When Gd2Mo2C3 (space group C2/m) is calculated with r2SCAN, the real relative permittivity (n² − k²) at 633 nm is 1.2 and the imaginary permittivity ε″ at 633 nm is 15.

We ran r2SCAN on LaY3S4 (space group Cmmm) and found that its ρ × λ (worst axis) is 12.3 ×10⁻¹⁶ Ω m².

When a chemically disordered alloy of CdTe₁₋ₓSₓ (x = 0.257) (space group F-43m) is calculated with r2SCAN+rVV10, the formation enthalpy is -0.57 eV/atom.

When YZnSn (space group P63/mmc) is calculated with r2SCAN, the λ is 0.14, the proportion of the total e-ph coupling strength λ carried by the three lowest-lying branches is 10 %, the SC transition temperature (Tc) is 0.00 K, the superconducting critical temperature Tc (anisotropic calculation) is 0.00 K, the renormalized Sommerfeld coefficient γ0(1 + λep) is 1.2 mJ/(K² mol of formula units) and the spin-summed density of states at the Fermi energy is 0.15 per eV per atom.

When Ga1 Mg8 Sn2 (space group C2/m) is calculated with r2SCAN, the bare plasma frequency ωpl is 5.63 eV, the root mean square (RMS) electron velocity on the Fermi surface is 8.88 ×10⁵ m/s, the product of resistivity and mean free path is 14.5 ×10⁻¹⁶ Ω m², the smallest intraband plasma frequency is 5.21 eV, the ħω_p (max) is 6.01 eV and the ρ × λ (best axis) is 13.2 ×10⁻¹⁶ Ω m².

We ran r2SCAN on Sr2IrO4 (space group P4/mmm) (-1% biaxial strain in the (100) plane) and found that its volume is 16.2 A^3/atom. Experimentally, unstrained Sr2IrO4 (I41/acd) has a volume of 13.89 Å³/atom (diffraction).

When Mg1 Pd3 (space group Pmmn) is calculated with r2SCAN, the ratio of absorption cross-section to particle volume for a small sphere suspended in water at wavelengths of 400 to 700 nm is 18 μm²/μm³ and the ratio of absorption cross-section to particle volume for a small sphere suspended in water at wavelengths of 700 to 1350 nm is 5.3 μm²/μm³.

We ran r2SCAN+rVV10 on C28H12F4N4O2S2 (space group P-1) and found that its elastic constant C45 is 2.5 GPa, its elastic constant C46 is 0.5 GPa and its elastic constant C56 is 1.4 GPa.

We ran r2SCAN-L on 9R Li (space group R-3m) and found that its volume is 19.5 A^3/atom. Experiment gives it a volume of 21.06 Å³/atom (20 K, diffraction).

When Al1 Ga2 In1 Se6 (space group C2/c) is calculated with r2SCAN+rVV10, the volume is 23.6 A^3/atom.

When Bi2 S2 Te1 (space group R3m) is calculated with r2SCAN and r2SCAN+rVV10, the frequency of the highest polar LO mode is 245 cm⁻¹.

We ran r2SCAN+rVV10 on Na3 Pa1 Te6 Ti2 (space group C2/m) and found that its bare plasma frequency ωpl is 0.28 eV, its root mean square (RMS) electron velocity on the Fermi surface is 1.16 ×10⁵ m/s, its product of resistivity and mean free path is 816 ×10⁻¹⁶ Ω m², its smallest intraband plasma frequency is 0.12 eV, its ħω_p (max) is 0.41 eV and its ρ × λ (best axis) is 459 ×10⁻¹⁶ Ω m².

When Ag3 F6 Na3 O6 W2 (space group R-3) is calculated with r2SCAN, the elastic constant C15 is 4.9 GPa.

We ran SevenNet-l3i5 (machine-learned potential) on Cd1 Cl6 In1 Ti1 (space group P312) and found that its incompressibility is 17 GPa.

We ran r2SCAN+U on pyrochlore Y₂V₂O₇ and found that its elastic constant C11 is 367 GPa, its elastic constant C12 is 133 GPa and its elastic constant C44 is 85.8 GPa.

When Ni4 Pt1 Sr1 (space group P-6m2) is calculated with SevenNet-l3i5 (machine-learned potential), the incompressibility is 126 GPa.

We ran HSE06 on Cl8 Li1 Ti3 (space group Cm) and found that its magnitude of the largest Ti magnetic moment within atomic spheres is 1.50 μB.

When a two-dimensional crystal of Se4 Sn3 (space group R-3m) (1 layer) is calculated with rVV10, the cleaving energy is 0.44 J/m^2.

When ordered Rb₀.₂₅K₀.₇₅O₂ (space group I4/mmm) is calculated with r2SCAN, the E(VB) − E(VB−1) in the spin channel of the valence-band maximum is 0.24 eV.

We ran r2SCAN on nordenskiöldine (CaSn(BO₃)₂) and found that its formation enthalpy is -2.63 eV/atom.

We ran r2SCAN on Mn1 Ni2 Rh1 (space group P4/mmm) and found that its d ln μ/d ln V of the magnetic moment μ is 1.47 and its bulk modulus B is 175 GPa.

When Pd1 Te2 (space group Pnnm) is calculated with r2SCAN+rVV10, the interband ε2 at 0.5 eV is 73, the interband ε2 at 0.75 eV is 56, the interband ε2 at 1 eV is 36, the interband ε2 at 1.25 eV is 26, the interband ε2 at 1.5 eV is 19 and the interband ε2 at 2 eV is 14.

When Ba1 Cs1 K4 (space group P-3m1) is calculated with r2SCAN, the density is 1.46 g/cm3, the energy relative to the most stable decomposition products is 43 meV per atom, the atomization energy per atom is 0.98 eV/atom and the DOS(EF) is 1.02 per eV per atom.

When Ac1 Ni1 O6 Rh1 (space group P312) is calculated with r2SCAN+U, the energy above hull (E_hull) is 81 meV per atom, the density is 6.82 g/cm3 and the formation energy with SOC is -1.657 eV/atom.